| Formula | Space group | System | Functional | Result | lab value |
|---|---|---|---|---|---|
| defect chalcopyrite cadmium thiogallate | I$\bar{4}$, #82 | - | DD-RSH-CAM with spin-orbit coupling | calculated band gap 3.92 eV | band gap = 3.44 eV (298 K, direct; nature of gap disputed, absorption) |
| antifluorite rubidium sulfide | Fm$\bar{3}$m, #225 | - | GGA-PBEsol | shear modulus (Hill average) 8.04 GPa; Young's modulus (Hill average) 20.95 GPa; elastic constant C11 31.33 GPa; elastic constant C12 10.80 GPa; elastic constant C44 6.83 GPa | - |
| tetragonal CsPt$_4$Si$_4$ | I422, #97 | - | r²SCAN | width of the hyperbolic range of photon energy 0.00 eV; chroma C* 6; lightness L* 71; redness a* 0.00; yellowness b* -6; least plasma energy over polarisations 2.62 eV | - |
| cubic BaZn | Pm$\bar{3}$m, #221 | at the lattice parameters of BaCd | DFT-LDA | density of states within about 0.2 eV of the Fermi level 0.777 states/eV per atom; mean Fermi velocity 5.910 10⁵ m/s | - |
| NbVMoO8 | Cm | +2% uniaxial strain along [001], other dimensions held | GGA-PBEsol | hole mass (harmonic mean over directions) 2.171 m_e; energy relative to the unstrained cell 1.590 meV/atom; uniaxial stress, positive in tension 2.356 GPa | - |
| HfNbC2 | P4/mmm | - | GGA-PBEsol | lowest optical phonon at the zone centre (negative if imaginary) 193.1 cm⁻¹; resistivity from phonons at 300 K (in the basal plane) 21.63 μΩ cm; resistivity from phonons at 300 K (along c) 14.68 μΩ cm; electron-phonon coupling constant λ 0.613; electrons' mean free path at 300 K 5.902 nm | - |
| orthorhombic ordered NiGe$_{0.5}$Si$_{0.5}$ | Pmn2$_1$, #31 | uniaxial [100] strain of -1.2% | SevenNet-0 (machine-learned potential) | volume 12.9 Å³ per atom | - |
| cubic Rb$_4$BrF$_3$ | Pm$\bar{3}$m, #221 | - | GGA-PBE | volume 30.4 Å³ per atom | - |
| CaRhSi | P4/nmm | - | r²SCAN | formation energy -0.89 eV per atom | - |
| monoclinic MgCd(SCN)$_4$ | P2$_1$, #4 | - | an optimally tuned hybrid (PBE-based) | tuned share of exact exchange at short range 48.2 %; spread of the Wannier function that it's tuned on 3.04 Å² | - |
| rhombohedral Ti$_2$TaO | R$\bar{3}$m, #166 | temperature: 300 | PET-OMAD, anharmonic (SCPH), on a structure that the potential relaxed and DFT didn't | lowest static frequency in the superlattice at 300 K by SCPH in a learned potential 42 cm⁻¹; static frequency of the softest mode that doubles the cell at 300 K by SCPH in a learned potential 42 cm⁻¹; anharmonicity σ at 300 K by SCPH in a learned potential 0.19; vibrational free energy at 300 K by SCPH in a learned potential 10.9 meV per atom; temperature from which it is stable by SCPH in a learned potential 0.0 K | - |
| O3-NaCoO2 | R-3m | - | HSE | bulk modulus in HSE06 161 GPa; shear modulus in HSE06 107 GPa; Young's modulus in HSE06 262 GPa | - |
| orthorhombic SmRhO$_3$ | Pnma, #62 | H in an interstitial position | the study of a defect (r2SCAN, against HSE06's band edges) | formation energy of interstitial H⁺ at the valence-band top -0.09 eV; defect's formation energy in mid-gap, under the growth that favours it 1.28 eV | - |
| SrFe2O5 | Pbam | - | r²SCAN | magnetic moment 0.00 μB per atom | - |
| 3C-SiC | F-43m | -3.6% biaxial strain in the (001) plane | MEAM (force field) | volume 9.9 Å³ per atom | unstrained SiC (F-43m): volume = 10.35 Å³/atom (diffraction) |
| Tl2WO4 | P-3m1 | - | r²SCAN | density 7.79 g/cm³; energy above competing phases 10 meV/atom; cohesive energy 5.11 eV/atom | Tl2WO4 (hexagonal): density = 7.854 g/cm³ |